{"formula": "orthorhombic Ba3Gd2P4S16", "sg": "Pbcn, No. 60", "xc": "B3LYP", "volume [Å³/atom]": 27.5, "experimental value": "volume = 24.87 Å³/atom (293 K, diffraction)"}
{"formula": "monoclinic Al5N2PSbAs", "sg": "Cm, No. 8", "xc": "r2SCAN meta-GGA", "remark": "doubtful: it relaxed to a cell whose proportions differ from the given one's by over 8%", "volume [Å³/atom]": 17.1}
{"formula": "triclinic CsAgI2Br6", "sg": "P1, No. 1", "xc": "r2SCAN+rVV10", "volume [Å³/atom]": 36.6}
{"formula": "tetragonal Ca2Pd2AgAu5", "sg": "P4/mbm, No. 127", "xc": "r2SCAN meta-GGA", "volume [Å³/atom]": 19.4}
{"formula": "AgZn5", "sg": "Cmmm", "case": "-1.5% uniaxial strain along [010]", "xc": "r2SCAN+rVV10", "volume [Å³/atom]": 14.3}
{"formula": "InGaNSb", "sg": "P3m1", "case": "at 6 GPa", "xc": "r2SCAN meta-GGA", "volume [Å³/atom]": 18.8}
{"formula": "monoclinic Y4Ni10Ga21", "sg": "C2/m, No. 12", "xc": "r2SCAN meta-GGA", "volume [Å³/atom]": 15.1}
{"formula": "cubic LiMgAs", "sg": "F-43m, No. 216", "xc": "r2SCAN meta-GGA", "volume [Å³/atom]": 19.6}
{"formula": "tetragonal Ti2Pt2In", "sg": "P4/mbm, No. 127", "xc": "r2SCAN meta-GGA", "volume [Å³/atom]": 17.1}
{"formula": "monoclinic Cr4CP3", "sg": "C2, No. 5", "case": "at a pressure of 12 GPa", "xc": "PET-MAD-S 1.6 (machine-learned potential)", "volume [Å³/atom]": 10.3}
{"formula": "hexagonal LuMn6Sn4Ge2", "sg": "P6/mmm, No. 191", "xc": "r2SCAN meta-GGA", "volume [Å³/atom]": 17.6}
{"formula": "tetragonal BaSnGeSbAs", "sg": "P42, No. 77", "xc": "HSE06 hybrid DFT", "volume [Å³/atom]": 31.8}
{"formula": "Ti2MnFeRuCu", "sg": "P4/nmm", "xc": "r2SCAN meta-GGA", "volume [Å³/atom]": 13.7}
{"formula": "orthorhombic MnFe3PtNi", "sg": "Pmm2, No. 25", "case": "at a pressure of 5 GPa", "xc": "r2SCAN meta-GGA", "remark": "doubtful", "volume [Å³/atom]": 12.5}
{"formula": "cubic Ca4Ru6O19", "sg": "I23, No. 197", "case": "ISPIN = 1", "xc": "r2SCAN meta-GGA", "volume [Å³/atom]": 12.7}
{"formula": "cubic NaCuS", "sg": "F-43m, No. 216", "xc": "mBEEF", "volume [Å³/atom]": 17.6}